Simulation summary

r²SCAN with HSE06 band edges gives a boron vacancy defect in orthorhombic MgB₂C₂ (Cmce) (Wyckoff position 8f (0, 0.09, 0.22), at the chemical potential limit most favorable to the defect) (remark: further charges may be stable) a formation energy with Fermi level at valence band top (charge +3) of 1.78 eV, a formation energy with Fermi level at valence band top (charge +2) of 2.51 eV, a formation energy with Fermi level at valence band top (charge +1) of 3.52 eV, a formation energy with Fermi level at valence band top (charge 0) of 4.34 eV, a formation energy with Fermi level at valence band top (charge -1) of 5.28 eV and a formation energy with Fermi level at valence band top (charge -2) of 6.97 eV.
r²SCAN+U predicts that Ba₅Mn₃O₁₂Cl apatite has a bulk over shear modulus of 2.17, a longitudinal sound speed of 4.55 km/s, a transverse sound speed of 2.43 km/s, a mean sound speed of 2.72 km/s, a Debye temperature of 311 K and a minimum lattice thermal conductivity of 0.77 W/(m K).
r2SCAN meta-GGA predicts that hexagonal Cs₅SiAs₃ (P6̄2m) has a density of 3.57 g/cm³, an energy above competing phases of 92 meV/atom, a cohesive energy of 2.35 eV/atom and a states at Fermi level of 0.08 per eV per atom.
r²SCAN with HSE06 band edges predicts that Ni₂Ge on O-terminated diamond(001) (remark: this method failed its lab check) has an electron barrier of 3.00 eV and a hole barrier of 2.29 eV.
r²SCAN+rVV10 gives glassy SiO₂-Na₂O-Li₂O (23.3 mol% Na₂O and 10 mol% Li₂O, balance SiO₂) (remark: a learned potential made the glass) a mean Born charge (Li) of 1.00 e, a mean Born charge (Na) of 1.06 e, a mean Born charge (O) of -1.59 e and a mean Born charge (Si) of 2.92 e.
HSE06 hybrid DFT gives Sc2W3O12 (P2/c) a calculated least direct gap of 4.87 eV, a calculated band gap with spin-orbit coupling of 4.84 eV and a calculated least direct gap with spin-orbit coupling of 4.85 eV.
r2SCAN meta-GGA gives rhombohedral Rb₂Ti(IO₃)₆ (R3̄) a rms displacement along one axis at 298 K (Rb) of 0.134 Å, a rms displacement along one axis at 298 K (Ti) of 0.101 Å, a rms displacement along one axis at 298 K (I) of 0.100 Å and a rms displacement along one axis at 298 K (O) of 0.132 Å.
r²SCAN+rVV10 predicts that rhombohedral K₂BeSnCl₆ (R3) has a distance to the next valence band of 1.26 eV.
r²SCAN+rVV10 gives the 119Sn Mössbauer effect in tetragonal SrMgSnCl₆ (P4₂nm) an isomer shift against CaSnO3 or SnO2 (Sn) of 4.40 mm/s, a quadrupole splitting (Sn) of 0.15 mm/s, a field gradient Vzz (Sn) of -1.71 ×10²¹ V/m² and a field gradient's asymmetry (Sn) of 0.66.
r2SCAN meta-GGA gives brannerite-type ZnV2O6 (C2/m) a bulk modulus of 61 GPa. Experimentally, ZnV2O6 (C2/m) has a bulk modulus of 129 GPa (monoclinic ambient phase, 300 K, high-pressure synchrotron powder XRD).
r²SCAN shifted to the HSE06 gap gives tetragonal LiBaNb₂O₆F (I4̄m2) a refractive index at 589 nm (across c) of 2.03 and a refractive index at 589 nm (along c) of 1.99.
r²SCAN+D3(BJ)+SOC predicts that triclinic C₁₆H₁₆N₂Te₄ (P1̄) (remark: doubtful) has a hole mass (harmonic mean over directions) of 2.058 m_e.
r²SCAN+rVV10 gives Cs3Y2Br9 (R-3c) an isochoric specific heat at 298 K of 0.263 J/(g K).
r2SCAN meta-GGA predicts that orthorhombic TaIrPd₂ (Amm2) has a reflectance (450 nm) of 57 %, a reflectance (550 nm) of 57 %, a reflectance (633 nm) of 57 % and a reflectance (650 nm) of 57 %.
r2SCAN meta-GGA gives tetragonal CaYCo₄P₄ (P4/mmm) a volume of 14 Å³ per atom.
HSE06 hybrid DFT gives tetragonal Rb₂ZnSnTe₄ (I4̄2m) a calculated smallest direct gap of 1.909 eV.
r²SCAN+rVV10 gives monoclinic Ta₂MoS₆ (Cm) a layer strain when freed of 0.0 %, a layer spacing in the crystal of 6.11 Å and a shortest contact between layers of 3.54 Å.
r2SCAN meta-GGA gives cubic CaYAuSn (F4̄3m) a density of states within about 0.4 eV of the Fermi level of 0.359 states/eV per atom.
r2SCAN meta-GGA gives rhombohedral Y₂Mg₇ (R3̄m) a bulk modulus of 42 GPa.
r²SCAN+rVV10 predicts that Im-3m Li(110) on Pm-3m PaIr3(110), fit 3 has a work of separation of 3.01 J/m², a shortest distance across of 2.47 Å and a contact potential of -1.28 eV.
r2SCAN meta-GGA gives Nb15Al3Sn2 (R32) a shear modulus of 34 GPa and a Young's modulus of 95 GPa.
r²SCAN+rVV10 predicts that monoclinic Cs₂(O₂)Br (C2/m) has a mean Bader basin volume (Cs) of 38.2 Å³, a mean Bader basin volume (Br) of 46.4 Å³ and a mean Bader basin volume (O) of 16.8 Å³.
r2SCAN meta-GGA predicts that monoclinic Zr₂Pt₂Ga (C2/c) has an electrons per atom (filled shells, Ga 4p) of 2.6 and a band centre from the Fermi level (filled shells, Ga 4p) of -3.13 eV.
r2SCAN meta-GGA predicts that rhombohedral ordered Zr₀.₅Ti₀.₅N (R3̄m) has a compliances at 0 K (S11 + S12) of 2.18 1/TPa, a compliances at 0 K (S13) of -0.85 1/TPa and a compliances at 0 K (S33) of 2.85 1/TPa.
r²SCAN+rVV10 gives GeSeBr2 (Pnna) a distance to the next valence band of 0.00 eV.
r2SCAN meta-GGA predicts that trigonal TiNbHgB₃ (P3̄m1) has a mean surface energy of the equilibrium shape of 1.15 J/m², a share of the equilibrium shape on its main form of face of 65 %, a flatness of the equilibrium shape of 3.86, an elongation of the equilibrium shape of 1, a sphericity of the equilibrium shape of 0.69 and a formation energy of a 5 nm particle of -0.586 eV per atom.
r2SCAN meta-GGA predicts that orthorhombic HfTeO₄ (Pna2₁) has a density of 7.68 g/cm³, an energy above competing phases of 152 meV/atom and a cohesive energy of 5.63 eV/atom.
r2SCAN meta-GGA gives a cubic FeCo(110) slab (Fd3̄m) (outermost layer FeCo, subsurface FeCo) a tensile surface stress averaged over directions of 2.5 N/m.
r²SCAN+rVV10 with HSE06 band edges predicts that an antimony-on-aluminum antisite in cubic ordered AlSb₀.₇₅As₀.₂₅ (P4̄3m) (remark: further charges may be stable) has a unpaired electrons (charge +2) of 0.00, a unpaired electrons (charge +1) of 1 and a unpaired electrons (charge 0) of 0.00.
r²SCAN+rVV10 predicts that rhombohedral RbNdTe₂ (R3̄m) (remark: 4f levels left out) has an energy above hull of 0.0 meV/atom, a density of 5.18 g/cm³ and a formation energy with spin-orbit coupling of -1.658 eV/atom.
r²SCAN with HSE06 band edges gives interstitial lutetium in rhombohedral Lu₆WO₁₂ (R3̄) (optimal growth conditions for forming the defect) a formation energy with Fermi level at valence band top (charge +3) of -4.70 eV and a formation energy with Fermi level at valence band top (charge +2) of -1.83 eV.
r²SCAN+U gives chalcomenite (CuSeO₃·2H₂O) a Neel temperature of 20 K, a mean field temperature of 32 K, a Curie Weiss temperature of -41 K, a magnon bandwidth of 19 meV, a fastest magnon speed of 9.0 km/s and a slowest magnon speed of 4.6 km/s.